Task: estimate the r2SCAN result for NaLa2(CO3)3F [P-6m2].
Answer: electronic part of the relative permittivity (εel) 2.98, ε_ion 6.89, optical index n 1.73, birefringence δ 0.182, optical reflectivity at photon energies below Eg 0.071 and electronic contribution to the polarizability 18.5 Å³ per formula unit

Q: What does r2SCAN give for Ba4Pd3ThO12 [R-3m]?
A: The energy above the convex hull is 4 meV per atom, the E_coh is 5.19 eV/atom, the ρ is 7.05 g/cc and the formation energy with SOC is -2.170 eV/atom.

Q: What does LC-ωPBE give for NaIrS2 [R-3m]?
A: The computed electronic band gap is 5.98 eV.

Task: estimate the HSE06 result for Tl2PbV3F12 [C2/m].
Answer: computed Eg (one spin channel) 3.59 eV

Task: estimate the r2SCAN+rVV10 with HSE06 band edges result for F at the Te position in BiGaTe [Cm] (site 2a at 0.25 0 0.68).
Answer: transition level ε(+/-) measured from the VBM 0.69 eV and transition level ε(+/-) measured down from the CBM 0.80 eV

Task: estimate the LDA result for Zn3S2Te [I-4m2] (+2.4% biaxial strain in the (001) plane).
Answer: volume 21.4 Å^3/atom

Q: What does r2SCAN with HSE06 band edges give for K at the Ba position in Ba2CaPd3O6 [Fmmm] (site 8h at 0 0.23 0, in the growth that favours it most) (remark: further charges may be stable)?
A: The formation energy at the VBM for charge state -1 is 1.16 eV.

Task: estimate the r2SCAN result for Sc3Mn3Al7Si5 [P63/mmc].
Answer: volume 14.7 Å^3/atom
Experimentally, it has a volume of 15.24 Å³/atom (299 K, diffraction).